Simulation summary

Crystal; Space group; System; Functional; Remark; Result; observed
Na17Al5O16; #8; -; r2SCAN; -; "n(Al 3p) per atom summed over filled states 0.8; band center ε_3p − E_VBM of occupied Al states -2.59 eV; n(O 2p) per atom summed over filled states 5.3; band center ε_2p − E_VBM of occupied O states -1.48 eV"; -
HfSeS; P21/m; -; r2SCAN+rVV10; -; "formation energy relative to the convex hull 2 meV per atom; cohesive energy 5.83 eV atom⁻¹; theoretical density 6.69 g/cc; energy of formation including the spin-orbit interaction -1.672 eV atom⁻¹"; -
Ba2Nb2O7; C2/m; at 4 GPa; BEEF-vdW; doubtful: it relaxed to a cell whose proportions differ from the given one's by over 8%; computed band gap 4.2 eV; -
Ag5BiS4; #71; -; r2SCAN shifted to the HSE06 gap; -; "computed absorption threshold measured from the band-gap energy 0.47 eV; direct absorption onset at α = 10 μm⁻¹ 1.96 eV; α_direct at λ = 589 nm 12 per μm; η_max of an ideal 0.5 μm thick solar cell (direct transitions only) 19.0 %"; -
Ni3Rh3Ga2; #47; -; r2SCAN; -; "Vzz(Ga) -2.80 ×10²¹ V/m²; ηQ(Ga) 0.36; Ga quadrupolar coupling magnitude 11.6 MHz; maximum gallium nuclear quadrupole resonance (NQR) frequency 5.91 MHz"; -
(11-20)-oriented LaZnAsN surface; #160; 7.9 Å slab; mBEEF; -; density of electronic states g(E) within roughly 0.2 eV on either side of the Fermi level 0.613 states/eV per atom; -
Y3Pd2Ga; #123; -; PBEsol; -; compression modulus 87 GPa; -
amorphous HfO2; -; In_Hf, ⟨…⟩ over sites; HSE06; "this method missed its lab check; a learned potential made the glass"; "-3 → -2 charge transition level above the valence band top, atoms fixed in the relaxed structure of charge state -3 2.66 eV; vertical defect level below Ec, charge state -3 to -2 2.96 eV"; -
GeNbCl5F3; #2; -; r2SCAN+rVV10; -; "theoretical density 2.84 g/cc; energy relative to the most stable decomposition products 88 meV per atom; cohesive energy 3.92 eV atom⁻¹"; -
BaSm2ZnO5; Pnma; at 300 K; r2SCAN; -; "phononic part of the thermal conductivity for heat flow along the crystallographic a axis 2.0 W/m-K; lattice thermal conductivity along the b axis 3.0 W/m-K; LTC along the c-axis 2.5 W/m-K"; -
C12H24Br2FeN24O6; #2; -; r2SCAN+rVV10; -; "Vzz(Fe) 3.97 ×10²¹ V/m²; ηQ(Fe) 0.54; Vzz(Br) -3.75 ×10²¹ V/m²; ηQ(Br) 0.09; Br quadrupolar coupling magnitude 28.0 MHz; maximum bromine nuclear quadrupole resonance (NQR) frequency 14.0 MHz"; -
NaSrP; #189; -; r2SCAN+rVV10; -; "mean Bader charge on sodium atoms 0.77 e; mean Bader charge on strontium atoms 1.38 e; mean Bader charge on phosphorus atoms -2.15 e"; -
In2HfF6; #12; -; r2SCAN+rVV10; -; "Vzz(In) -3.72 ×10²¹ V/m²; ηQ(In) 0.99; In quadrupolar coupling magnitude 69.5 MHz; maximum indium nuclear quadrupole resonance (NQR) frequency 10.6 MHz; Vzz(Hf) 9.84 ×10²¹ V/m²; ηQ(Hf) 0.16"; -
NbSi2(10-10) [P6222]/InSb(110) [F-43m]; -; -; r2SCAN+rVV10; -; "shortest interfacial contact distance 2.72 angstrom; interfacial dipole shift -0.73 eV"; -
K2VS3; #2; -; r2SCAN+rVV10; -; "hole effective mass mh* at 3° from [100] 2.7 m_e; hole mass along an axis tilted 18° from [01−1] 18 m_e; hole mass along an axis tilted 10° from [1−1−1] 25 m_e"; -
CoGaAlS4; #91; -; r2SCAN; -; "Ga quadrupolar coupling magnitude 6.00 MHz; maximum gallium nuclear quadrupole resonance (NQR) frequency 3.43 MHz; Vzz(Al) -0.166 ×10²¹ V/m²; ηQ(Al) 0.38; Al quadrupolar coupling magnitude 0.589 MHz; maximum aluminum nuclear quadrupole resonance (NQR) frequency 0.172 MHz"; -
Y2IrAl3; #194; -; r2SCAN; -; average volume per atom 19 Å³ per atom; -
KAuSe2; #127; -; r2SCAN+rVV10; -; compression modulus 28 GPa; -
Pb2SeS; P4/mmm; -; CAM-B3LYP; -; computed Eg^dir 3.166 eV; PbS0.5Se0.5 (alloy, Fm-3m): band gap = 0.33 eV (300 K)
BaAl2P2; P21/m; -; r2SCAN; -; formation energy from the elements -0.9 eV atom⁻¹; -
Ga5P3Te3; #8; -; G0W0 with spin-orbit coupling; -; computed band gap 1.3 eV; -
ScTi3; #59; -; r2SCAN; -; "unscreened free-electron (Drude) plasma energy 2.61 eV; lowest unscreened intraband plasma energy over electric-field directions 2.39 eV; position of the lowest plasmon resonance 8.73 eV; −ε1/ε2 at 633 nm 0.04; solar absorptance of an opaque sample 42 %; daylight transmittance of a 10 nm film 18 %"; -
Ba3AuSi2; #14; -; r2SCAN; -; "saturation magnetic polarisation Js 0.040 T; spin polarisation P(EF) 13 %"; -
Cs2EuMgSb2; P-4m2; -; r2SCAN+rVV10; -; formation energy from the elements -0.9 eV atom⁻¹; -